First-principles data

r²SCAN gives ZrPdGa2 (space group Cmcm, orthorhombic) a crystal binding energy relative to isolated atoms of 4.59 eV/atom, a density of states at the Fermi level of 0.46 per eV per atom, a bare Sommerfeld coefficient of 4.36 mJ/(mol K²) and a volumetric mass density of 8.38 g cm⁻³.

r²SCAN predicts that La2CuAl3 (space group Fmmm, orthorhombic) has an energy above the convex hull of 72 meV/atom, a crystal binding energy relative to isolated atoms of 4.16 eV/atom, a density of states at the Fermi level of 0.82 per eV per atom, a bare Sommerfeld coefficient of 11.64 mJ/(mol K²) and a volumetric mass density of 4.83 g cm⁻³.

r²SCAN gives TaPd2Ag (space group P4/mmm) an energy above the convex hull of 94 meV/atom, a crystal binding energy relative to isolated atoms of 5.01 eV/atom, a density of states at the Fermi level of 0.53 per eV per atom, a bare Sommerfeld coefficient of 5.04 mJ/(mol K²), a volumetric mass density of 12.91 g cm⁻³ and a formation energy per atom including spin-orbit coupling of -0.247 eV/atom.

r²SCAN predicts that BaZnO2 (space group Cmcm, orthorhombic) has a heat capacity at constant volume (50 K) of 21.6 J/(mol K), a heat capacity at constant volume (100 K) of 48.8 J/(mol K), a heat capacity at constant volume (200 K) of 76.0 J/(mol K), a heat capacity at constant volume (298 K) of 86.8 J/(mol K), a heat capacity at constant volume (600 K) of 96.0 J/(mol K) and a heat capacity at constant volume (1000 K) of 98.4 J/(mol K).

PBEsol+DMFT predicts that Mn3P (space group Cmcm) has an electronic heat capacity coefficient of 58.40 mJ/(mol K²). In experiments on Mn3P (I-4), the Sommerfeld coefficient is 104 mJ/(mol K²).

r2SCAN, quasi-harmonic to first order, at constant pressure, with the electrons' part, if any gives Nb4CrSi3 (space group I4/mcm, tetragonal) a heat capacity at constant pressure at 300 K (r2SCAN) of 180.8 J/(mol K).

r2SCAN+rVV10 predicts that a-Ge47Se53 (remark: a learned potential made the glass) has a vibrational entropy at 300 K of 4.82 k_B per atom and an energy of zero-point motion of 26.5 meV/atom.

r²SCAN gives Cu2IrO5 (space group C2/c, monoclinic) an entropy of lattice vibrations at 50 K of 8.8 J/(mol K), an entropy of lattice vibrations at 100 K of 34.4 J/(mol K), an entropy of lattice vibrations at 200 K of 96.8 J/(mol K), an entropy of lattice vibrations at 298 K of 152.0 J/(mol K), an entropy of lattice vibrations at 600 K of 272.0 J/(mol K) and an entropy of lattice vibrations at 1000 K of 369.6 J/(mol K).

r²SCAN gives α-NaTiO(PO4) a heat capacity at constant volume (50 K) of 17.6 J/(mol K), a heat capacity at constant volume (100 K) of 53.6 J/(mol K), a heat capacity at constant volume (200 K) of 106.4 J/(mol K), a heat capacity at constant volume (298 K) of 136.8 J/(mol K), a heat capacity at constant volume (600 K) of 176.0 J/(mol K) and a heat capacity at constant volume (1000 K) of 190.4 J/(mol K).

r²SCAN gives YZrS3 (space group Pnma, orthorhombic) an energy above the convex hull of 57 meV/atom, a crystal binding energy relative to isolated atoms of 5.81 eV/atom, a density of states at the Fermi level of 0.23 per eV per atom, a bare Sommerfeld coefficient of 2.75 mJ/(mol K²) and a volumetric mass density of 4.58 g cm⁻³.

r2SCAN+rVV10 gives C8H6O2N2S4 (space group P-1, triclinic) an entropy of lattice vibrations at 50 K of 40 J/(mol K), an entropy of lattice vibrations at 100 K of 99 J/(mol K), an entropy of lattice vibrations at 200 K of 207 J/(mol K), an entropy of lattice vibrations at 298 K of 297 J/(mol K), an entropy of lattice vibrations at 600 K of 517 J/(mol K) and an entropy of lattice vibrations at 1000 K of 730 J/(mol K).

r²SCAN predicts that PbHoCuSe3 (space group Pnma, orthorhombic) has a heat capacity at constant volume (50 K) of 73.8 J/(mol K), a heat capacity at constant volume (100 K) of 119.4 J/(mol K), a heat capacity at constant volume (200 K) of 141.0 J/(mol K), a heat capacity at constant volume (298 K) of 145.8 J/(mol K), a heat capacity at constant volume (600 K) of 148.8 J/(mol K) and a heat capacity at constant volume (1000 K) of 149.4 J/(mol K).

PET-OMAD-S (machine-learned potential) predicts that Mg3Ga (space group Pm-3m) has a lowest zone-center optical phonon frequency (negative if imaginary) of 127.2 cm^-1, an average linear thermal expansion coefficient at 300 K of 33.07 ppm/K, a thermodynamic Grüneisen parameter γth at 300 K of 2.046, a heat capacity at constant pressure (300 K) of 100.40 J/(mol K) and a S at 298.15 K of 141.80 J/(mol K).

r2SCAN+U, quasi-harmonic to first order, at constant pressure, with the electrons' part, if any predicts that Sr2GdMoO6 (space group P21/c, monoclinic) has an isobaric heat capacity Cp at 300 K from r2SCAN with a Hubbard U correction of 209 J/(mol K).

r²SCAN gives Sc2SnSb (space group Cmcm, orthorhombic) an energy above the convex hull of 23 meV/atom, a crystal binding energy relative to isolated atoms of 4.35 eV/atom, a density of states at the Fermi level of 0.38 per eV per atom, a bare Sommerfeld coefficient of 3.52 mJ/(mol K²), a volumetric mass density of 5.56 g cm⁻³ and a formation energy per atom including spin-orbit coupling of -0.886 eV/atom.

r²SCAN gives BaPdZnAl (space group R3m, rhombohedral) an energy above the convex hull of 52 meV/atom, a crystal binding energy relative to isolated atoms of 3.32 eV/atom, a density of states at the Fermi level of 0.65 per eV per atom, a bare Sommerfeld coefficient of 6.12 mJ/(mol K²) and a volumetric mass density of 5.61 g cm⁻³.

PBEsol+DMFT gives Nb5Ta4Co (space group P4/mmm, tetragonal) an electronic heat capacity coefficient of 30.26 mJ/(mol K²).

PBEsol+DMFT gives Hf5Ni (space group P2/m, monoclinic) an electronic heat capacity coefficient of 23.280 mJ/(mol K²).

r2SCAN+U gives Pu2HBr3 (space group C2/m) an energy above the convex hull of 1 meV/atom, a density of states at the Fermi level of 0.73 per eV per atom, a bare Sommerfeld coefficient of 10.32 mJ/(mol K²), a volumetric mass density of 7.15 g cm⁻³ and a Fermi-level density of states g(EF) in the presence of SOC of 0.74 per eV per atom.

r²SCAN predicts that ScNiRhSi2 (space group I-4m2, tetragonal) has an energy above the convex hull of 29 meV/atom, a crystal binding energy relative to isolated atoms of 5.61 eV/atom, a density of states at the Fermi level of 0.56 per eV per atom, a bare Sommerfeld coefficient of 6.60 mJ/(mol K²) and a volumetric mass density of 6.00 g cm⁻³.

r²SCAN gives ScMg2Au (space group P4mm, tetragonal) an energy above the convex hull of 86 meV/atom, a crystal binding energy relative to isolated atoms of 3.13 eV/atom, a density of states at the Fermi level of 0.41 per eV per atom, a bare Sommerfeld coefficient of 3.84 mJ/(mol K²), a volumetric mass density of 5.90 g cm⁻³ and a formation energy per atom including spin-orbit coupling of -0.430 eV/atom.

r2SCAN+rVV10 gives EuIn2P2 (space group P63/mmc, hexagonal) an energy above the convex hull of 0.0 meV/atom, a crystal binding energy relative to isolated atoms of 3.75 eV/atom, a density of states at the Fermi level of 0.03 per eV per atom, a bare Sommerfeld coefficient of 0.40 mJ/(mol K²) and a volumetric mass density of 5.84 g cm⁻³. In experiments on EuIn2P2 (P63/mmc), the density is 5.799 g/cm³ (hexagonal, single crystal, 90 K, X-ray density from lattice parameters).

r²SCAN predicts that LiLa(CN2)2 (space group P21/m, monoclinic) has an entropy of lattice vibrations at 50 K of 8.8 J/(mol K), an entropy of lattice vibrations at 100 K of 34.4 J/(mol K), an entropy of lattice vibrations at 200 K of 92.0 J/(mol K), an entropy of lattice vibrations at 298 K of 140.0 J/(mol K), an entropy of lattice vibrations at 600 K of 244.8 J/(mol K) and an entropy of lattice vibrations at 1000 K of 334.4 J/(mol K).

PBEsol+DMFT gives HfNbIr6 (space group Fm-3m, cubic) an electronic heat capacity coefficient of 10.176 mJ/(mol K²).